DFT results

CeCoSi (P-62m)
functional: r2SCAN
room-temperature resistivity: 93.6 μΩ-cm

tetragonal NaLi2CdTl2 (P4/mmm, #123)
functional: r2SCAN
room-temperature resistivity: 17.4 μΩ-cm

ZrMoN2 (P-6m2)
functional: PBEsol
room-temperature resistivity: 79.7 μΩ-cm

rock-salt ZrN, at 4 GPa
functional: r2SCAN
room-temperature resistivity: 13.6 μΩ-cm
observed: ZrN (cubic (A1), Fm-3m) at ambient pressure: resistivity 13.6 μΩ cm

fluorite-type AuIn2
functional: r2SCAN
room-temperature resistivity: 7.8 μΩ-cm
observed: resistivity 8 μΩ cm (295 K, quoted from Jan et al.)

L12 ZrAl3 (Pm-3m)
functional: r2SCAN
room-temperature resistivity: 9.9 μΩ-cm
observed: ZrAl3 (I4/mmm): resistivity 17 μΩ cm (293 K)

B1 TaC, at 10 GPa
functional: PBEsol
room-temperature resistivity: 13.0 μΩ-cm
observed: TaC (NaCl type, Fm-3m) at ambient pressure: resistivity 30 μΩ cm

hexagonal Lu (P63/mmc, #194), biaxially strained by +1% in the (0001) plane
functional: PBEsol
room-temperature resistivity: 37.2 μΩ-cm
observed: unstrained Lu (hcp, P63/mmc): resistivity 60 μΩ cm (298 K)

fluorite-type LaH2 (Fm-3m), +1% biaxial strain in the (001) plane
functional: r2SCAN
room-temperature resistivity: 22.2 μΩ-cm
observed: unstrained LaH2 (Fm-3m): resistivity 30 μΩ cm (295 K)

LiPdTe (F-43m)
functional: r2SCAN
room-temperature resistivity: 19.9 μΩ-cm

Cr3Si-type Nb3Os
functional: PBEsol
room-temperature resistivity: 25.8 μΩ-cm

hcp Sc, -1.5% strain applied along the [0001] axis
functional: r2SCAN
room-temperature resistivity: 51.4 μΩ-cm
observed: unstrained Sc (P63/mmc): resistivity 56.2 μΩ cm (electrical conductivity)